Computed values

1. CaRh6Se8 (calcium rhodium selenide) [R-3]: r2SCAN E above hull 112 meV per atom, energy of cohesion 4.26 eV per atom, total density of states (TDOS) at E_F 0.56 per eV per atom, bare electronic specific heat coefficient γ 19.8 mJ/(mol K²), volumetric mass density 7.22 g/cm^3
2. non-crystalline Si0.64Mg0.36O0.46N0.79: r2SCAN+rVV10 (remark: a learned potential made the glass) vibrational entropy (300 K) 1.53 k_B per atom, zero-point energy per atom 98.5 meV per atom
3. MgIr3B2 (magnesium iridium boride) [P6/mmm]: r2SCAN E above hull 10 meV per atom, energy of cohesion 6.33 eV per atom, total density of states (TDOS) at E_F 0.17 per eV per atom, bare electronic specific heat coefficient γ 2.34 mJ/(mol K²), volumetric mass density 13.44 g/cm^3, SOC-corrected formation energy -0.405 eV per atom
4. W-Rh compound WRh [P4/mmm]: r2SCAN E above hull 40 meV per atom, energy of cohesion 6.86 eV per atom, total density of states (TDOS) at E_F 0.44 per eV per atom, bare electronic specific heat coefficient γ 2.08 mJ/(mol K²), volumetric mass density 16.28 g/cm^3, SOC-corrected formation energy -0.145 eV per atom
5. InV2O5 (indium vanadium oxide) [Cmcm]: r2SCAN+U E above hull 50 meV per atom, total density of states (TDOS) at E_F 0.20 per eV per atom, bare electronic specific heat coefficient γ 3.84 mJ/(mol K²), volumetric mass density 5.08 g/cm^3
6. Sc-Rh-Pd compound Sc5Rh4Pd [P4/mmm]: r2SCAN E above hull 6 meV per atom, energy of cohesion 5.63 eV per atom, total density of states (TDOS) at E_F 0.43 per eV per atom, bare electronic specific heat coefficient γ 10.2 mJ/(mol K²), volumetric mass density 7.34 g/cm^3
7. Ba3F3N [P21/m]: r2SCAN isochoric molar heat capacity at 50 K 58.8 J/(mol K), isochoric molar heat capacity at 100 K 114.1 J/(mol K), isochoric molar heat capacity at 200 K 153.3 J/(mol K), isochoric molar heat capacity at 298 K 163.8 J/(mol K), isochoric molar heat capacity at 600 K 171.5 J/(mol K), isochoric molar heat capacity at 1000 K 173.6 J/(mol K)
8. GaInS3SeZn [P1]: r2SCAN entropy of lattice vibrations at 50 K 28.0 J/(mol K), entropy of lattice vibrations at 100 K 77.7 J/(mol K), entropy of lattice vibrations at 200 K 163.1 J/(mol K), entropy of lattice vibrations at 298 K 224.0 J/(mol K), entropy of lattice vibrations at 600 K 339.5 J/(mol K), entropy of lattice vibrations at 1000 K 427.7 J/(mol K)
9. Li12Na3O16RbSi4 [I4/m]: r2SCAN entropy of lattice vibrations at 50 K 25 J/(mol K), entropy of lattice vibrations at 100 K 119 J/(mol K), entropy of lattice vibrations at 200 K 356 J/(mol K), entropy of lattice vibrations at 298 K 576 J/(mol K), entropy of lattice vibrations at 600 K 1084 J/(mol K), entropy of lattice vibrations at 1000 K 1512 J/(mol K)
10. Pd-Au-Ag compound PdAu4Ag3 [I4/mmm], (001)-plane biaxial strain: +1.2%: PBEsol+DMFT electronic heat capacity coefficient 5.328 mJ/(mol K²)
11. SrAuIn2Ge (strontium gold indium germanide) [I4mm]: r2SCAN E above hull 0.0 meV per atom, energy of cohesion 3.33 eV per atom, total density of states (TDOS) at E_F 0.21 per eV per atom, bare electronic specific heat coefficient γ 2.50 mJ/(mol K²), volumetric mass density 7.90 g/cm^3, SOC-corrected formation energy -0.567 eV per atom
12. Pr-Rh-Sn compound PrRhSn [P-62m]: r2SCAN (remark: 4f levels left out) E above hull 0.0 meV per atom, total density of states (TDOS) at E_F 0.79 per eV per atom, bare electronic specific heat coefficient γ 5.55 mJ/(mol K²), volumetric mass density 8.89 g/cm^3, SOC-corrected formation energy -0.886 eV per atom
13. Ti-W-Mo-Co compound Ti2WMoCo8 [P3m1]: PBEsol+DMFT electronic heat capacity coefficient 79.42 mJ/(mol K²)
14. CaRu3O12 [R3c]: r2SCAN E above hull 134 meV per atom, energy of cohesion 4.47 eV per atom, total density of states (TDOS) at E_F 0.49 per eV per atom, bare electronic specific heat coefficient γ 18.6 mJ/(mol K²), volumetric mass density 2.98 g/cm^3
15. Pt3Al(s): r2SCAN reaction volume change ΔV/V_0 (elements → compound) -4.54 %, formation energy -284.4 kJ/mol, energy above competing phases -22.0 kJ/mol
16. A15 Nb3Si, (111)-plane biaxial strain: -1.2%: PBEsol+DMFT electronic heat capacity coefficient 13.060 mJ/(mol K²) [experimental value: unstrained Nb3Si (A15, Pm-3n): Sommerfeld coefficient = 24 mJ/(mol K²)]
17. amorphous Si80B20 oxynitride with 69% N: r2SCAN+rVV10 (remark: a learned potential made the glass) vibrational entropy (300 K) 1.24 k_B per atom, zero-point energy per atom 115 meV per atom
18. SrPd4In6 [P-6m2]: r2SCAN E above hull 14 meV per atom, energy of cohesion 3.56 eV per atom, total density of states (TDOS) at E_F 0.33 per eV per atom, bare electronic specific heat coefficient γ 8.6 mJ/(mol K²), volumetric mass density 8.57 g/cm^3
19. Co-Ni-Pt compound Co2Ni3Pt3 [Immm]: r2SCAN E above hull 11 meV per atom, energy of cohesion 5.17 eV per atom, total density of states (TDOS) at E_F 0.86 per eV per atom, bare electronic specific heat coefficient γ 16.16 mJ/(mol K²), volumetric mass density 14.54 g/cm^3, SOC-corrected formation energy -0.108 eV per atom
20. non-crystalline B2O3-Al2O3-BaO (molar ratio 60:21.8:18.2): r2SCAN+rVV10 (remark: a learned potential made the glass) vibrational entropy (300 K) 1.76 k_B per atom, zero-point energy per atom 114 meV per atom
21. ruthenium diboride (RuB2) [Pmmn]: PBEsol+DMFT electronic heat capacity coefficient 1.473 mJ/(mol K²) [experimental value: Sommerfeld coefficient = 1.65 mJ/(mol K²) (from 0.085 to 3 K, from the heat capacity, on a polycrystal)]
22. CsEuZnS3 [Cmcm]: r2SCAN+rVV10 E above hull 25 meV per atom, energy of cohesion 3.93 eV per atom, total density of states (TDOS) at E_F 0.41 per eV per atom, bare electronic specific heat coefficient γ 5.76 mJ/(mol K²), volumetric mass density 4.46 g/cm^3
23. YIrB (yttrium iridium boride) [P-6m2]: r2SCAN E above hull 75 meV per atom, energy of cohesion 6.57 eV per atom, total density of states (TDOS) at E_F 0.76 per eV per atom, bare electronic specific heat coefficient γ 5.37 mJ/(mol K²), volumetric mass density 9.74 g/cm^3, SOC-corrected formation energy -0.752 eV per atom
24. LaAlSiS5 [P21/c]: PET-MAD, harmonic, at constant volume, on a structure that the potential relaxed and DFT didn't harmonic vibrational heat capacity at T = 298 K using a machine-learning force field (MLFF) 172.8 J/(mol K)